Task: estimate the r2SCAN+U result for NbWO4 in Cmmm.
Answer: modulus of rigidity 73.7 GPa, E 200 GPa, Poisson ratio 0.36, crystallographic density Dx 7.88 g cm⁻³, bulk modulus (K) 227 GPa and universal anisotropic index 6.4

Task: estimate the r2SCAN+U result for quadruple perovskite TmCu3Mn4O12.
Answer: bulk modulus K 223 GPa

Q: What does r2SCAN+rVV10 with HSE06 band edges give for I on Te's site in InGeTe3 in R-3?
A: The transition level ε(0/+1) measured from the VBM is 1.14 eV and the donor ionization energy (0/+1) is 0.01 eV.

Task: estimate the r2SCAN with HSE06 band edges result for a Cu_i center in alpha-KHF2.
Answer: number of unpaired spins in charge state +2 1, number of unpaired spins in charge state +1 0.00, number of unpaired spins in charge state 0 1 and number of unpaired spins in charge state -1 0.00

Q: What does WC give for SrNi2Cu3 in #191?
A: The V/N is 14.7 Å³ per atom.

Q: What does r2SCAN shifted to the HSE06 gap give for TmSbO4 in #14?
A: The RI at 589 nm (vibration direction 32° from a) is 1.94, the refractive index (589 nm, 41° from c) is 1.97 and the refractive index at 589 nm for light polarized along b is 1.98.

Task: estimate the r2SCAN+rVV10 result for BiSn4Te2Se in #10.
Answer: electric field gradient Vzz at Bi 8.20 ×10²¹ V/m², quadrupole asymmetry parameter for bismuth 0.12, Bi quadrupolar coupling constant CQ (absolute value) 83.7 MHz, highest nuclear quadrupole resonance frequency of bismuth 13.9 MHz, electric field gradient Vzz at Se -2.40 ×10²¹ V/m² and quadrupole asymmetry parameter for selenium 0.50

Task: estimate the r2SCAN+U result for Cs3WF7 in #127.
Answer: electric field gradient Vzz at W -29.2 ×10²¹ V/m² and quadrupole asymmetry parameter for tungsten 0.02

Q: What does HSE06 + SOC give for hole carriers in BaCuAs in #187?
A: The largest ratio of power factor to scattering time at room temperature is 4.6 ×10¹⁰ W/(m K² s), the largest ratio of power factor to scattering time at 600 K is 16 ×10¹⁰ W/(m K² s) and the largest ratio of power factor to scattering time at 900 K is 31 ×10¹⁰ W/(m K² s).

Task: estimate the r²SCAN result for the (010) surface of TiMn2Pt3 in #65 (11.8 Å film) (remark: not the ground state; doubtful).
Answer: D(E) averaged from about 0.2 eV below to about 0.2 eV above EF 0.568 states/eV per atom, spin polarization P close to the Fermi level -35.90 % and maximum local spin moment 4.493 μ_B

Q: What does r2SCAN+rVV10 give for Tl3ScSb2Se6 in #12?
A: The n(Sb 5p) per atom summed over filled states is 2.4, the n(Se 4p) per atom summed over filled states is 4.6 and the occupied Se 4p band center relative to the valence band maximum is -2.69 eV.

Task: estimate the r²SCAN result for Cu3Sn in #63.
Answer: vibrational contribution to the free energy at 50 K 24 meV atom⁻¹, vibrational contribution to the free energy at 100 K 19 meV atom⁻¹, vibrational contribution to the free energy at 200 K -4 meV atom⁻¹, vibrational contribution to the free energy at 298 K -38 meV atom⁻¹, vibrational contribution to the free energy at 600 K -188 meV atom⁻¹ and vibrational contribution to the free energy at 1000 K -446 meV atom⁻¹

Q: What does r2SCAN+rVV10 give for Cs3Al12O5N9 in #111?
A: The modulus of rigidity is 17 GPa and the E is 43 GPa.

Task: estimate the r2SCAN+rVV10 result for a BiVO4(110) [C2/c]/SnS2(0001) [P-3m1] junction.
Answer: interfacial work of separation 0.25 J m-2, shortest interatomic distance across the interface 3.00 Å and interface dipole 0.03 eV

Q: What does r2SCAN with HSE06 band edges give for a Tb_W center in Tb3WO6(BO3) in #173 (remark: 4f levels left out)?
A: The acceptor ionization energy (−1/0) is 1.57 eV, the transition level ε(−1/0) measured down from the CBM is 3.29 eV, the transition level ε(−3/−2) measured from the VBM is 1.99 eV and the transition level ε(−3/−2) measured down from the CBM is 2.87 eV.

Q: What does GGA-PBEsol give for ScZrTi2Bi2 in I4mm?
A: The lowest zone-center optical phonon frequency (negative if imaginary) is 71.66 1/cm.

Q: What does GGA-PBEsol give for Ag2Au6Sn in #71?
A: The D(E) averaged from about 0.4 eV below to about 0.4 eV above EF is 0.300 states/eV per atom and the ΔE_mix vs. I4/mmm Ag8Sn and I4/mmm Au8Sn is -35.90 meV atom⁻¹.

Task: estimate the HSE result for Ba2SiO2S2 in P21/m.
Answer: theoretical band gap Eg 4.33 eV

Task: estimate the r2SCAN+U result for Zn3Ni2Mn4O12 in #15.
Answer: formation energy relative to the convex hull 12 meV atom⁻¹ and crystallographic density Dx 5.54 g cm⁻³

Task: estimate the r²SCAN result for Ta2CoRh in P4/mmm.
Answer: electric field gradient Vzz at Ta 2.80 ×10²¹ V/m², quadrupole asymmetry parameter for tantalum 0.00, Ta quadrupolar coupling constant CQ (absolute value) 215 MHz, highest nuclear quadrupole resonance frequency of tantalum 46.0 MHz, electric field gradient Vzz at Co -1.17 ×10²¹ V/m² and quadrupole asymmetry parameter for cobalt 0.00

As measured, undoped Pb2MoO5 (C2/m) has a band gap of 4.25 eV (single crystal, optical absorption edge).
Q: What does PBE0-1/3 give for H substituting for O (site 3 of 4) in Pb2MoO5 in C2/m (1 in 20)?
A: The theoretical max. energy gap near EF is 3.679 eV, the theoretical gap between the highest occupied and lowest unoccupied levels is 3.679 eV and the total spin moment ms of the cell is 1 μ_B.

Q: What does r²SCAN give for FrTa(AsO4)2 in #12?
A: The electric field gradient Vzz at Fr is 9.75 ×10²¹ V/m², the quadrupole asymmetry parameter for francium is 0.77, the electric field gradient Vzz at Ta is 6.94 ×10²¹ V/m², the quadrupole asymmetry parameter for tantalum is 0.56, the Ta quadrupolar coupling constant CQ (absolute value) is 532 MHz and the highest nuclear quadrupole resonance frequency of tantalum is 110 MHz.

Q: What does the study of adsorption in HSE06+D4 (starting from r2SCAN's structures) give for the (0001) surface of Ni5Ta4O15 in #147 (slab: large)?
A: The adsorption energy E_ads of OH calculated using HSE06 with the D4 dispersion correction is 1.24 eV.

Task: estimate the HSE06 + SOC result for hole carriers in BaMg2FeH8 in #164 (remark: The holes are so heavy that they may hop rather than move in bands, which the calculation assumes).
Answer: Seebeck coefficient S at T = 900 K and doping concentration 1e+18 cm⁻³ 899 μV/K, Seebeck coefficient S at T = 900 K and doping concentration 1e+19 cm⁻³ 700 μV/K, Seebeck coefficient S at T = 900 K and doping concentration 1e+20 cm⁻³ 502 μV/K and Seebeck coefficient S at T = 900 K and doping concentration 1e+21 cm⁻³ 304 μV/K

Task: estimate the r²SCAN result for the (100) surface of C15 HfNi2 (half a plane of Hf termination above 2 Ni).
Answer: surface energy γ 2.31 J m-2

Task: estimate the r2SCAN+rVV10 and r2SCAN result for BeCdSn2As4 in #121 (remark: signs depend on the cell's orientation).
Answer: piezoelectric constant d14 -0.3 pC/N and piezoelectric constant d36 1.9 pC/N

Q: What does r²SCAN give for 99Ru Mössbauer spectroscopy of TiV5Ru6 in #71?
A: The ⟨δ⟩ relative to Ru metal is 0.06 mm/s.

Task: estimate the r²SCAN result for Zr2PdPtSn2 in #6.
Answer: CB effective mass me* at 18° from the a* direction 0.57 m_e, electron m* (∥ b) 0.87 m_e and me* at 18° from c 0.92 m_e

Q: What does r²SCAN give for ordered BeSiAs0.5P1.5 in #5?
A: The V/N is 17.2 Å³ per atom.

Q: What does LDA give for a neutral Al vacancy (8-fold site) in Rh2NiAl3 in P4/mmm (24-atom cell, from the pure elements) (remark: doubtful: it includes the strain energy of another functional's geometry)?
A: The E_form is 2.99 eV.

Q: What does r2SCAN+rVV10 give for Ca2InBr5 in Cmcm?
A: The average Bader charge of Ca is 1.56 e, the average Bader charge of In is 0.76 e and the average Bader charge of Br is -0.78 e.

Task: estimate the r2SCAN+rVV10 result for CuPt-ordered In0.5Ga0.5Sb.
Answer: bulk modulus K 50 GPa